formula  space group  case  theory  remark  result  observed
SrGeAs2  C2/c  -  r2SCAN+rVV10 shifted to the HSE06 gap  -  RI (long-wavelength limit) 3.26; ion-clamped dielectric constant 10.6; refractive index at a wavelength of 589 nm 3.91; long-wavelength birefringence 0.195; refractive-index anisotropy at 589 nm 0.426; direct optical absorption onset E_onset at 1 μm⁻¹ 1.39 eV  -
Y3Mg4  I4/mmm  -  DFT (r2SCAN)  -  resistivity–mean free path product along the worst axis 24.6 ×10⁻¹⁶ Ω m²; current spin polarisation P -6 %  -
Sr2YCu2CrO8  P4/mmm  -  r2SCAN+U  -  formation enthalpy -2.35 eV atom⁻¹  -
C5H5F3N2O3  P21/c  -  hybrid DFT (HSE06)  -  calculated minimum direct band gap 4.55 eV; calculated Eg (with SOC) 4.53 eV  -
CsTmZnSe3  Cmcm  -  r2SCAN+rVV10  -  mean atomic volume 28.9 Å³/atom  volume = 29.27 Å³/atom (153 K, diffraction)
Sn3GeO8  P-4m2  at 5 GPa  DFT (r2SCAN)  -  lowest zone-center optical phonon frequency (negative if imaginary) 50.50 1/cm; relative permittivity εr (electronic contribution, averaged over directions) 3.716; direction-averaged n(0) 1.928; signed birefringence (nε − nω) 0.021  -
Sr3CaNi2W2O12  P1  -  r2SCAN+U  -  formation energy relative to the convex hull 10 meV per atom; crystallographic density Dx 6.71 g cm⁻³  -
VCr2Pd9  P4/mmm  -  r2SCAN + SOC  -  magnetocrystalline anisotropy constant 0.44 MJ/m³; magnetocrystalline anisotropy energy 0.16 meV per magnetic atom; spin-only magnetisation 0.09 T  -
AlICl6  P21  Cl(i) center, assuming phase equilibrium with the bulk decomposition products  r2SCAN+rVV10 with HSE06 band edges  From another starting structure this defect rearranged the whole cell, so a lower form exists, its energies are upper limits, and its levels may be wrong  ΔEf(q = +1) with the Fermi energy at the VBM -0.02 eV; ΔEf(q = 0) with the Fermi energy at the VBM 1.22 eV; ΔEf(q = -1) with the Fermi energy at the VBM 2.72 eV  -
Li2ZnSnSe4  Pc  -  revPBE+D3  -  mean atomic volume 23.6 Å³/atom  volume = 24.45 Å³/atom (296 K, diffraction)
CdNi2Br6  P-31m  -  HLE16  -  magnetic moment 0.44 μB/atom  -
Mn3FeAs2  Ibam  -  DFT (r2SCAN)  -  Mn 3d partial density of states at the Fermi level per eV per Mn atom 0.30; Fe 3d partial density of states at the Fermi level per eV per Fe atom 0.52; As 4s partial density of states at the Fermi level per eV per As atom 0.004; As 4p partial density of states at the Fermi level per eV per As atom 0.13  -
MgCe6Sn  P4/mmm  -  DFT (r2SCAN)  doubtful  formation enthalpy -0.24 eV atom⁻¹  -
Ba2CaB6O12  R-3  -  DFT (r2SCAN)  -  C11 158 GPa; C12 50.1 GPa; C13 28.7 GPa; C33 54.1 GPa; C44 12.2 GPa; C14 -8.0 GPa  -
DyCrTeO6  P-31c  -  r2SCAN+U  -  Dy RMS displacement per axis at 298 K 0.066 angstrom; Cr RMS displacement per axis at 298 K 0.059 angstrom; Te RMS displacement per axis at 298 K 0.053 angstrom; O RMS displacement per axis at 298 K 0.075 angstrom  -
Na2CuHgBr6  P1  -  hybrid DFT (HSE06)  -  calculated minimum direct band gap 2.05 eV; calculated Eg (with SOC) 1.97 eV  -